Simulation summary

Task: estimate the PET-OMAD-S+D3(BJ) (machine-learned potential) result for GaAl2As2Sb (I-4m2, No. 119).
Answer: compression modulus 64 GPa

Q: What does GGA-PBEsol give for Be3HgS4 (P-43m, No. 215)?
A: The compression modulus is 86 GPa.

Task: estimate the r2SCAN meta-GGA result for W5Ge3 (I4/mcm).
Answer: mean atomic volume 15.1 Å3/atom

Q: What does GGA-PBEsol give for AuCuInSn (P3m1)?
A: The D_calc is 10.26 g cm⁻³, the nearest-neighbor distance averaged over all atoms is 2.667 Å, the mean bond length at the Sn site for 6-fold coordination is 2.755 Å and the mean bond length at the In site for 6-fold coordination is 2.753 Å.

Task: estimate the r2SCAN+rVV10 result for NaNi2TeO6 (P1, No. 1).
Answer: mean atomic volume 10.6 Å3/atom

Task: estimate the r2SCAN+rVV10 (on a learned potential's structures, which DFT didn't relax again where its forces were small, with any size correction from that potential's own relaxations) result for CsCl-type thallous chloride (ion: Cl, by: vacancy, directions: 1).
Answer: activation energy for chlorine vacancy hopping 0.27 eV

Q: What does HSE06 hybrid DFT give for Ba2CeTaO6 (C2/m, No. 12)?
A: The theoretical Eg^dir is 2.50 eV.

Q: What does r2SCAN+rVV10 give for CsKPd2Se4 (C2221, No. 20)?
A: The E_f is -0.80 eV atom⁻¹.

Task: estimate the r2SCAN meta-GGA result for GdTa4Os5 (P2/m, No. 10).
Answer: highest magnetic moment on any atom 7.10 μB, magnetic polarization J 0.50 T, abs((N_↑ − N_↓)/(N_↑ + N_↓)) at EF 10 % and ferromagnetic stabilization energy relative to the lowest competing magnetic order 0.0 meV per magnetic atom

Q: What does phonons alone in r2SCAN, at 300 K give for Ta2MoRe (Fm-3m, No. 225)?
A: The mean free path of conduction electrons at room temperature with the r2SCAN meta-GGA is 20.0 nm.

Task: estimate the r2SCAN meta-GGA result for TiCuGa (P63/mmc, No. 194) (remark: the magnetic order is undecided).
Answer: magnetic moment per atom 0.00 μB/atom

Task: estimate the GGA-PBEsol result for Nb (Im-3m).
Answer: electronic DOS in a window of about ±0.2 eV centered on the Fermi energy 1.473 states/eV per atom, Fermi velocity averaged over the Fermi surface 5.758 10⁵ m/s, isotropically averaged Drude plasma energy 9.417 eV and directionally averaged resistivity–mean free path product 3.841 10⁻¹⁶ Ω m²
As measured, it has a plasma energy of 7.91 eV (from infrared Drude fit, optical) and a product of resistivity and mean free path of 3.7 10⁻¹⁶ Ω m² (the empirical constant of Goodman and Kuhn).

Q: What does GGA-PBE give for V7S8 (P-3m1, No. 164)?
A: The highest magnetic moment on any atom is 1.39 μB, the magnetic polarization J is 0.06 T and the abs((N_↑ − N_↓)/(N_↑ + N_↓)) at EF is 4 %.

Q: What does HSE06+D3 give for potassium monoxide (P-62m, No. 189)?
A: The magnetic moment per atom is 0.00 μB/atom.

Q: What does GGA-PBE give for tetragonal diiron arsenide?
A: The highest magnetic moment on any atom is 2.23 μB, the magnetic polarization J is 0.00 T, the abs((N_↑ − N_↓)/(N_↑ + N_↓)) at EF is 0.0 % and the ferromagnetic stabilization energy relative to the lowest competing magnetic order is -4 meV per magnetic atom.
As measured, Fe2As (P4/nmm) has an ordered moment of 2.05 μB (Cu2Sb type, for Fe, M(II) site).

Task: estimate the GGA-PBEsol result for Ga3PAsSb (P3m1, No. 156) (on the lattice of In3PAsSb).
Answer: lowest zone-center optical phonon frequency (negative if imaginary) 51.13 cm-1